CsGaH₄ (F4̄3m, No. 216) by r2SCAN meta-GGA => atomic volume 20.5 Å3/atom
zinc-blende InP (F-43m), at 2 GPa by GFN1-xTB (tight binding) => atomic volume 25.9 Å3/atom [expt.: InP (F-43m) at ambient pressure: volume = 25.03 Å³/atom (diffraction)]
Yb2Pd3Ge5 (Ibam) by r2SCAN meta-GGA => atomic volume 18.5 Å3/atom
SrMn₂O₄ (P2₁/m, No. 11) by r2SCAN+U+rVV10 => atomic volume 13.1 Å3/atom
AlB₂N₂P (P3m1, No. 156), (0001) plane strained biaxially by +1.5% by PET-OMat-S (machine-learned potential) => atomic volume 9.9 Å3/atom
CuGa₃P₂S₂ (Pmn2₁, No. 31) by r2SCAN meta-GGA => atomic volume 19.5 Å3/atom
SrCaSn (P6̄2m, No. 189) by DFT (PBE) => atomic volume 35.5 Å3/atom [expt.: SrCaSn (Pnma): volume = 35.12 Å³/atom (diffraction)]
HfBr3 (P63/mcm) by r2SCAN+rVV10 => atomic volume 29.8 Å3/atom